Simulation summary

Experimentally, H2O (P41212) has a volume of 8.59 Å³/atom (diffraction). We ran r2SCAN on ice IX (H2O) and found that its volume is 8.1 Å³/atom.
When GdNi3B2 (P6/mmm) is calculated with r2SCAN, the volume is 11.1 Å³/atom.
When ZnTiN2 (No. 33) is calculated with r2SCAN, the volume is 12.0 Å³/atom.
We ran r2SCAN on K2Be3S4 (No. 115) and found that its volume is 18.2 Å³/atom.
We ran r2SCAN+rVV10 on Li3Be2I7 (No. 12) and found that its volume is 30.9 Å³/atom.
We ran r2SCAN on LaMoSbO6 (No. 113) and found that its volume is 15.8 Å³/atom.
We ran r2SCAN on Na3ZnO(PO4) (No. 14) and found that its volume is 13.0 Å³/atom.
We ran r2SCAN on Eu2YAgSe4 (No. 139) and found that its volume is 26.6 Å³/atom.
We ran r2SCAN+rVV10 on WOSCl6 (No. 5) and found that its volume is 24.7 Å³/atom.
We ran LDA on LiFe3Co3P4 (No. 187) and found that its volume is 10.6 Å³/atom.
We ran r2SCAN on Zr3NiO (Cmcm) and found that its volume is 16.0 Å³/atom.
In experiments on unstrained Ba2CuO2Cl (R-3m), the volume is 24.99 Å³/atom (diffraction). We ran PET-MAD-S 1.6 (machine-learned potential) on Ba2CuO2Cl (No. 166) (+1% strain applied along the [0001] axis) and found that its volume is 25.2 Å³/atom.
When LiYSe2 (No. 166) is calculated with r2SCAN+rVV10, the volume is 22.8 Å³/atom.
When AuTl3 (No. 223) is calculated with optB88-vdW, the volume is 28.0 Å³/atom.
As measured, unstrained Cd (P63/mmc) has a volume of 21.59 Å³/atom (diffraction). We ran RPBE+D3 on hcp Cd (biaxial ε∥ = +1.5%, (10-10) plane) and found that its volume is 24.0 Å³/atom.
We ran PBE on CuSe2S7 (No. 5) and found that its volume is 37.5 Å³/atom.
When CuAu-ordered GaAlN2 is calculated with PET-OMat-S (machine-learned potential), the volume is 11.2 Å³/atom.
Experiment gives InP (F-43m) at ambient pressure a volume of 25.03 Å³/atom (diffraction). We ran PBEsol on zincblende InP (No. 216) (at 6 gigapascals) and found that its volume is 23.6 Å³/atom.
We ran r2SCAN on pyrochlore Dy2Ti2O7 and found that its volume is 11.7 Å³/atom.
Experiment gives SrMg2Sb2 (P-3m1) a volume of 29.96 Å³/atom (diffraction). When SrMg2Sb2 (No. 12) is calculated with revTPSS, the volume is 30.3 Å³/atom.
We ran r2SCAN on Rh3TiTe6 (No. 163) (nonmagnetic calculation) and found that its volume is 23.5 Å³/atom.
When CdHgS2 (Cm) is calculated with Stillinger-Weber (force field), the volume is 25.0 Å³/atom.
As measured, CaTe (Fm-3m) has a volume of 31.93 Å³/atom (diffraction). We ran PET-OMat-S (machine-learned potential) on rock-salt CaTe (Fm-3m) and found that its volume is 32.8 Å³/atom.
We ran r2SCAN+U on Ba4MnO5 (No. 36) and found that its volume is 19.8 Å³/atom.